Calculated properties

Compound & Symmetry & System & experiment & Method & Remark & Result \\
\hline
Li$_3$PSSe$_3$ & No. 8 & - & - & optB88-vdW & - & frequency of the lowest Γ-point optical mode (negative values denote imaginary frequencies) 55.71 cm^-1 \\
Li2DyIO6 & R-3 & - & - & r²SCAN & 4f levels left out & energy above the convex hull 0.0 meV/atom; density 5.75 g/cm³; ΔH$_f$ (incl. SOC) -1.909 eV per atom \\
Ta$_5$AlP$_2$ & No. 140 & - & - & r²SCAN & - & Bader partial charge averaged over Ta sites 0.66 e; Bader partial charge averaged over Al sites -0.16 e; Bader partial charge averaged over P sites -1.57 e \\
CaSn2Sb & P4/mmm & - & - & r2SCAN+rVV10 & - & plasma frequency 7.13 eV; root mean square (RMS) electron velocity on the Fermi surface 10.5 ×10⁵ m/s; electrical resistivity times electron MFP 11.0 ×10⁻¹⁶ Ω m²; minimum plasma energy ħω_p 6.36 eV; max. plasma freq. 8.46 eV; ρλ product along the best axis 8.07 ×10⁻¹⁶ Ω m² \\
Cs$_3$HI$_2$ & No. 164 & - & - & r2SCAN+rVV10 shifted to the HSE06 gap & - & n$_o$(589 nm) 1.74; real part of the refractive index for E ∥ c at 589 nm 1.76 \\
LaNiPt$_3$Ga$_6$ & No. 187 & - & - & r²SCAN & doubtful & ΔE$_{mix}$ vs. P$\bar{6}$m2 LaPt$_4$Ga$_6$ and P$\bar{6}$m2 LaNi$_4$Ga$_6$ -3.604 meV/atom \\
WMoSeS3 & P3m1 & - & - & r2SCAN+rVV10 & - & elastic constant C$_{11}$ 232 GPa; elastic constant C$_{12}$ 55.6 GPa; elastic constant C$_{13}$ 10.6 GPa; elastic constant C$_{33}$ 49.5 GPa; elastic constant C$_{44}$ 15.7 GPa; elastic constant C$_{14}$ 0.0 GPa \\
Cs$_2$(N$_3$)Br & No. 127 & holes & - & r2SCAN + spin-orbit coupling & - & Seebeck coefficient α for a doping density of 1e+18/cm³ at 600 K 731 μV/K; Seebeck coefficient α for a doping density of 1e+19/cm³ at 600 K 533 μV/K; Seebeck coefficient α for a doping density of 1e+20/cm³ at 600 K 335 μV/K; Seebeck coefficient α for a doping density of 1e+21/cm³ at 600 K 142 μV/K \\
zinc carbodiimide (ZnCN$_2$) & No. 122 & - & band gap 4.32 eV (indirect gap) & GW (G0W0 from r2SCAN) & - & calculated smallest valence-to-conduction band separation at the same k-point 6.06 eV; Z$_{VBM}$ 0.79; quasiparticle residue at the bottom of the conduction band 0.84; calculated E$_{gap}$ with SO coupling 5.63 eV; calculated direct band gap with SOC 6.06 eV \\
Ce$_2$ReC$_2$ & No. 62 & - & - & r²SCAN & - & formation energy per atom -0.39 eV per atom \\
TbPdAl & No. 189 & - & - & r²SCAN & - & modulus of rigidity (G) 35.2 GPa; elastic modulus (E) 94.7 GPa; Poisson's ratio 0.34; density 8.16 g/cm³; inverse volume compressibility 101 GPa; universal anisotropic index 0.65 \\
In4Sb3Se & Cmmm & - & - & BEEF-vdW & - & formation energy per atom -0.08 eV per atom \\
rock-salt SbAl & - & - & SbAl (sphalerite, F-43m): bulk modulus 59.3 GPa (300 K, from elastic constants, ultrasonic wave propagation) & GGA-PBEsol & - & bulk modulus B 69 GPa \\
LiTaSe2 & P-6m2 & - & - & RPA@r2SCAN & - & formation energy per atom -1.08 eV per atom \\
Ti$_2$Ga$_3$ & No. 83 & - & - & r²SCAN & - & Ti-site V$_{zz}$ -2.75 ×10²¹ V/m²; EFG asymmetry parameter η at the Ti site 0.88; Ti quadrupolar coupling magnitude 16.4 MHz; highest-frequency Ti NQR line 3.22 MHz \\
Ti2Hf3CN4 & P-6m2 & - & - & LDA & - & electronic density of states near the Fermi level (within about 0.2 eV) 0.731 states/eV per atom \\
Y$_4$SiTeS$_2$ & No. 10 & - & - & r²SCAN & - & Si-site V$_{zz}$ 0.17 ×10²¹ V/m²; EFG asymmetry parameter η at the Si site 0.91; Te-site V$_{zz}$ 4.34 ×10²¹ V/m²; EFG asymmetry parameter η at the Te site 0.37 \\
Fe$_4$Pt$_3$Au & No. 139 & - & - & r²SCAN & - & density 14.74 g/cm³; energy relative to competing phases 39 meV/atom; cohesive energy per atom 5.10 eV per atom; density of states at the Fermi level 0.53 per eV per atom \\
C4H10N16O8 & P-1 & - & - & r2SCAN+rVV10 & - & calculated smallest valence-to-conduction band separation at the same k-point 2.29 eV \\
Fe-Co-B amorphous alloy (27 at.% Co and 17 at.% B, balance Fe) & - & - & - & r²SCAN & a learned potential made the glass & harmonic phonon specific heat at 100 K 0.235 kJ/(kg K); harmonic phonon specific heat at 150 K 0.330 kJ/(kg K); harmonic phonon specific heat at 200 K 0.386 kJ/(kg K); harmonic phonon specific heat at 250 K 0.420 kJ/(kg K); harmonic phonon specific heat at room temperature 0.443 kJ/(kg K); harmonic phonon specific heat at 400 K 0.468 kJ/(kg K) \\
YAg$_3$Te$_3$ & No. 148 & - & - & r2SCAN+rVV10 & - & elastic constant C$_{15}$ 2.5 GPa \\
AgCu2AsS4 & I-42m & electrons & - & HSE06 + spin-orbit coupling & - & maximum power factor per unit relaxation time (PF/τ) at room temperature 6.5 ×10¹⁰ W/(m K² s); maximum power factor per unit relaxation time (PF/τ) at 600 K 18 ×10¹⁰ W/(m K² s); maximum power factor per unit relaxation time (PF/τ) at 900 K 29 ×10¹⁰ W/(m K² s) \\
zinc monoxide (ZnO) & - & O-site N neighboring a vacancy on the O sublattice & - & HSE06 & the host may rearrange around N_O(+3) & complex binding energy (> 0 is attractive) for p-type limit, E$_F$ = E$_v$ -1.24 eV \\
Cu$_2$GeS$_2$Se & No. 44 & (001)-plane biaxial strain: +0.5% & - & r²SCAN & - & electronic density of states near the Fermi level (within about 0.2 eV) 0.042 states/eV per atom; energy relative to the unstrained structure 0.291 meV/atom; mean in-plane stress (negative in compression) 0.470 GPa \\